compound, symmetry, system, functional, remark, result, expt.
monoclinic MgMnSb2S4Br2, No. 12, -, r2SCAN+rVV10, -, calculated least direct gap 1.69 eV; calculated band gap with spin-orbit coupling 1.63 eV, -
hexagonal WSi2N4, No. 187, -, HSE06 hybrid DFT, -, calculated least direct gap 2.91 eV; calculated band gap with spin-orbit coupling 2.54 eV, -
tetragonal cadmium silicon phosphide (CdSiP2), No. 122, -, HSE06 hybrid DFT, -, calculated least direct gap 1.98 eV; calculated band gap with spin-orbit coupling 1.97 eV, "smallest direct gap = 2.71 eV (chalcopyrite, 90 K, thermoreflectance), band gap = 2.2 eV (chalcopyrite, 0 K)"
orthorhombic strontium plumbate, -, on the r2SCAN structure, an optimally tuned hybrid with spin-orbit coupling, -, calculated least direct gap 1.64 eV, band gap = 1.76 eV (optical)
ZnIn2GeN4, Pna21, -, r2SCAN meta-GGA, -, calculated least direct gap 0.83 eV, -
monoclinic Fr2NaVF6, No. 12, -, HSE06 hybrid DFT, -, calculated least direct gap 3.60 eV; calculated band gap with spin-orbit coupling 3.58 eV, -
tetragonal K4AgBr5, No. 79, -, r2SCAN+rVV10, -, calculated least direct gap 3.45 eV, -
monoclinic PbCuAs2O7, No. 14, -, HSE06 hybrid DFT, -, calculated least direct gap 3.94 eV; calculated band gap with spin-orbit coupling 3.89 eV, -
half-Heusler LiInSi, -, -, HSE06 hybrid DFT, -, calculated least direct gap 1.20 eV; calculated band gap with spin-orbit coupling 0.50 eV, -
orthorhombic Ga4HCl6, No. 31, -, HSE06 hybrid DFT, -, calculated least direct gap 4.36 eV; calculated band gap with spin-orbit coupling 4.25 eV, -
K2Ni2(SO4)3, P213, -, HSE06 hybrid DFT, -, calculated least direct gap 5.54 eV, -
tetragonal Rb3CuF5, No. 127, -, HSE06 hybrid DFT, -, calculated least direct gap 5.25 eV, -
cubic Cs2KAsBr6, No. 225, -, HSE06 hybrid DFT, -, calculated least direct gap 3.68 eV; calculated band gap with spin-orbit coupling 3.61 eV, -
monoclinic Sr2IrSbO6, No. 14, -, HSE06 hybrid DFT, -, calculated least direct gap 1.89 eV; calculated band gap with spin-orbit coupling 1.79 eV, -
Rb2NdPuO6, Fm-3m, -, HSE06 hybrid DFT, 4f levels left out, calculated least direct gap 3.25 eV, -
GdHIBr, P63mc, -, HSE06 hybrid DFT, -, calculated least direct gap 4.21 eV; calculated band gap with spin-orbit coupling 3.74 eV, -
orthorhombic Rb2MoBr5Cl, No. 42, -, HSE06 hybrid DFT, -, calculated least direct gap 1.29 eV, -
monoclinic LiVP2Se6, No. 5, -, HSE06 hybrid DFT, -, calculated least direct gap 1.56 eV, -
hexagonal molybdenum dinitride (MoN2), No. 187, -, GW (G₀W₀@r2SCAN), -, calculated least direct gap 1.64 eV; quasiparticle weight at valence top 0.77; quasiparticle weight at conduction bottom 0.77; calculated band gap with spin-orbit coupling 1.22 eV; calculated least direct gap with spin-orbit coupling 1.63 eV, -
rutile-type manganese(II) fluoride, -, on the r2SCAN+U structure, G₀W₀@HSE06, -, calculated least direct gap 7.24 eV, band gap = 9.0 eV (rutile)
monoclinic AgMnBr6, No. 12, -, HSE06 hybrid DFT, -, calculated least direct gap 0.39 eV, -
orthorhombic AgMnPaS4, No. 74, -, r2SCAN meta-GGA, -, calculated least direct gap 0.82 eV; calculated band gap with spin-orbit coupling 0.67 eV, -
trigonal TlTbMgBr6, No. 163, -, HSE06 hybrid DFT, 4f levels left out, calculated least direct gap 4.47 eV; calculated band gap with spin-orbit coupling 4.34 eV; calculated least direct gap with spin-orbit coupling 4.34 eV, -
gamma′-V2O5, Pnma, -, HSE06 hybrid DFT, -, calculated least direct gap 3.31 eV, "V2O5 (Pmmn): smallest direct gap = 2.3 eV (powder, diffuse reflectance)"
monoclinic Th2Te3O11, No. 14, -, HSE06 hybrid DFT, -, calculated least direct gap 4.26 eV; calculated band gap with spin-orbit coupling 4.23 eV; calculated least direct gap with spin-orbit coupling 4.26 eV, -
tetragonal ZnFe5O8, No. 119, -, r2SCAN+U, -, calculated least direct gap 1.70 eV, -
monoclinic NdIBr2, No. 12, -, HSE06 hybrid DFT, 4f levels left out, calculated least direct gap 4.21 eV; calculated band gap with spin-orbit coupling 3.76 eV; calculated least direct gap with spin-orbit coupling 4.08 eV, -
monoclinic K3Bi2NpS6, No. 12, -, HSE06 hybrid DFT, -, calculated least direct gap 2.16 eV, -
monoclinic ScSbS3, No. 11, -, HSE06 hybrid DFT, -, calculated least direct gap 1.70 eV; calculated band gap with spin-orbit coupling 1.31 eV; calculated least direct gap with spin-orbit coupling 1.69 eV, -
trigonal W3Se2S4, No. 156, -, HSE06 hybrid DFT, -, calculated least direct gap 1.37 eV; calculated band gap with spin-orbit coupling 1.07 eV; calculated least direct gap with spin-orbit coupling 1.07 eV, -
α-Fe2O3, R-3c, -, HSE06 hybrid DFT, -, calculated least direct gap 3.43 eV, "smallest direct gap = 2.58 eV (corundum, photoelectrochemical spectral response)"
orthorhombic KLaPaS4, No. 74, -, HSE06 hybrid DFT, -, calculated least direct gap 1.80 eV, -